Computed values

Within r2SCAN, Sr3RuO5 (Pnnm) is found to have a theoretical energy gap of 0.00 eV.
Measurements on SrSe (Fm-3m) find a band gap of 3.81 eV (NaCl type, single crystal, 2 K, indirect, X conduction band to Γ valence band). Within vdW-DF2, NaCl-type strontium selenide is found to have a theoretical energy gap of 2.38 eV.
Ti5Ag3 (#115) was studied in HISS, where its theoretical energy gap equals 0.00 eV.
Within r²SCAN+D3(BJ), Ti2Ta2Se7Te (#6) (-2% biaxial strain in the (001) plane) is found to have a theoretical energy gap of 0.00 eV.
La2MgPt3Ga4 (P-4m2) was studied in r2SCAN, where its theoretical energy gap equals 0.00 eV.
Within HSE06@PBE, Ga4TeSe2S (#156) is found to have a theoretical energy gap of 1.04 eV.
SbSe (#12) was studied in r²SCAN+rVV10, where its theoretical energy gap equals 0.00 eV.
Ba3ScBi3 (#64) was studied in HSE06, where its theoretical energy gap equals 1.24 eV.
Mg3B14C6N8 (#147) was studied in HSE06, where its theoretical energy gap equals 2.23 eV.
When unstrained BaTiSe3 (P31c) is measured, the band gap is 0.2 eV (lowest absorption edge in polarised infrared transmission). Within PBE0, barium titanium selenide (#156) (+3% shear strain between [0001] and [11-20]) is found to have a theoretical energy gap of 1.88 eV.
Within HSE06, LiAlSi4O10 (P2/c) is found to have a theoretical energy gap of 7.25 eV.
Within HISS, In3P2Sb (#139) is found to have a theoretical energy gap of 0.00 eV.
Experiment gives SiC (P63mc) a band gap of 2.86 eV (8H, indirect, exciton gap). Within HSE06, 8H-silicon carbide (#186) is found to have a theoretical energy gap of 2.66 eV.
Al4NP2Sb (#6) (on the lattice of Ga4NP2Sb) was studied in HSE06, where its theoretical energy gap equals 0.00 eV.
Mg5Sn3 (P4/mmm) (on the lattice of Cd5Sn3) was studied in r2SCAN, where its theoretical energy gap equals 0.00 eV.
Within HSE06+D3, GeTe2Se2S6O18F6 (#2) is found to have a theoretical energy gap of 2.14 eV.
Ba2CeFe2O6 (R-3m) was studied in HSE06, where its theoretical energy gap equals 2.48 eV.
Be2Ge2P3Sb (#5) (on the lattice of Be2Ge2P3As) was studied in r2SCAN, where its theoretical energy gap equals 0.51 eV.
A 2D sheet of ordered W0.5Mo0.5O3 (+1.6% biaxial strain in its plane) was studied in GW (G0W0 from PBE), where its theoretical energy gap equals 3.88 eV.
Within r2SCAN, Mo2Cr (#164) is found to have a theoretical energy gap of 0.00 eV.
Within HSE06, NaLiFe2Si4O12 (#5) is found to have a theoretical energy gap of 4.03 eV.
Zn2Pb3Te5 (#119) was studied in HSE06, where its theoretical energy gap equals 0.71 eV.
CdZr2O2 (#139) was studied in r2SCAN, where its theoretical energy gap equals 0.00 eV.
When CsF (Fm-3m) is measured, the band gap is 9.9 eV. Within r2SCAN, B1 cesium fluoride is found to have a theoretical energy gap of 6.14 eV.